{"formula": "hexagonal VTi₇", "sg": "P6̄m2", "case": "+1% biaxial strain in the (0001) plane", "xc": "GFN1-xTB (tight binding)", "energy relative to the unstrained cell [meV/atom]": 3.698, "mean in-plane stress, positive in tension [GPa]": 2.602}
{"formula": "Cu2AsS6", "sg": "Pnnm", "xc": "r2SCAN+rVV10", "density [g/cm³]": 4.13, "cohesive energy [eV/atom]": 3.40, "states at Fermi level [per eV per atom]": 0.37}
{"formula": "fluorite-type PtAl2", "sg": "Fm-3m", "case": "(110) surface, 10.4 Å film", "xc": "DFT (PBEsol)", "density of states within about 0.2 eV of the Fermi level [states/eV per atom]": 0.457}
{"formula": "trigonal Au₂BaTe₂", "sg": "P3̄m1", "xc": "r2SCAN+rVV10", "density [g/cm³]": 8.52, "energy above competing phases [meV/atom]": 101, "cohesive energy [eV/atom]": 3.75, "states at Fermi level [per eV per atom]": 0.04}
{"formula": "δ-HAlO₂", "sg": "Pmn2₁", "xc": "DFT (PBEsol)", "elastic Debye temperature [K]": 1117}
{"formula": "triclinic Ni₃Ca₂F₁₂", "sg": "P1", "xc": "r2SCAN+U", "density [g/cm³]": 3.83, "energy above competing phases [meV/atom]": 27}
{"formula": "tetragonal AlIn₂Sb₂As", "sg": "I4̄m2", "xc": "DFT (PBEsol)", "remark": "without LO-TO splitting", "highest zone-center phonon frequency [cm⁻¹]": 316}
{"formula": "orthorhombic FeCsO₂", "sg": "Pnma", "xc": "r2SCAN+U+rVV10", "calculated band gap [eV]": 3.65}
{"formula": "w-aluminium nitride", "case": "at 3 GPa", "xc": "DFT (PBEsol)", "lowest optical phonon at the zone centre (negative if imaginary) [cm⁻¹]": 235.3, "mean lattice thermal conductivity at 300 K [W/(m K)]": 342.4, "lattice thermal conductivity across the c axis at 300 K [W/(m K)]": 354.6, "lattice thermal conductivity along the c axis at 300 K [W/(m K)]": 318.0, "mean lattice thermal conductivity at 300 K with a single isotope of each element [W/(m K)]": 342.8, "lab value": "AlN (P63mc) at ambient pressure: thermal conductivity 260 W/(m K) (substrate ceramic); AlN (hexagonal, P63mc) at ambient pressure: thermal conductivity 285 W/(m K); AlN (wurtzite, P63mc) at ambient pressure: thermal conductivity 2.85 W/(cm K) (300 K, highest measured value)"}
{"formula": "rhombohedral Bi₂PbPo₂Te₂", "sg": "R3̄m", "xc": "r2SCAN+rVV10", "calculated band gap [eV]": 0.49}
{"formula": "trigonal bismuth uranate", "sg": "P3̄m1", "xc": "r2SCAN+rVV10", "density [g/cm³]": 10.09, "cohesive energy [eV/atom]": 5.40}
{"formula": "cubic calcium dichloride", "sg": "Fm3̄m", "xc": "HSE06 hybrid DFT", "formation energy [eV per atom]": -2.52, "lab value": "CaCl2 (Pnnm): formation enthalpy -190 kcal/mol"}
{"formula": "monoclinic SnHgCs₂", "sg": "C2", "xc": "r2SCAN with spin-orbit coupling", "band gap with spin-orbit coupling in r2SCAN [eV]": 0.62}
{"formula": "wurtzite mercuric selenide", "xc": "PET-OMAD-S (machine-learned potential)", "shear modulus (Hill average) [GPa]": 12.63, "Young's modulus (Hill average) [GPa]": 34.92, "elastic constant C11 [GPa]": 66.71, "elastic constant C12 [GPa]": 44.59, "elastic constant C13 [GPa]": 35.80, "elastic constant C33 [GPa]": 79.03, "lab value": "HgSe (F-43m): shear modulus 14.8 GPa (isotropic average of measured elastic constants)"}
{"formula": "orthorhombic SnTiS₄(110)", "sg": "Imma", "case": "10.0 Å film", "xc": "PET-OMat-S+D3(BJ) (machine-learned potential)", "surface energy [J/m²]": 0.53}
{"formula": "trigonal Bi₂Mg₂Ba", "sg": "P3̄m1", "xc": "HSE06@PBE", "calculated smallest direct gap [eV]": 1.206}